DFT results

Q: What does r2SCAN give for GdF3 (Pmmn)?
A: The density is 7.40 g/cm³, the energy above competing phases is 143 meV/atom and the cohesive energy is 5.93 eV/atom.
In experiments on GdF3 (Pnma), the density is 7.05 g/cm³.

Task: estimate the PET-MAD-S 1.6 (machine-learned potential) result for zinc-blende ZnTe (at 4 GPa).
Answer: volume 26.5 Å³ per atom
In experiments on ZnTe (F-43m) at ambient pressure, the volume is 28.22 Å³/atom (diffraction).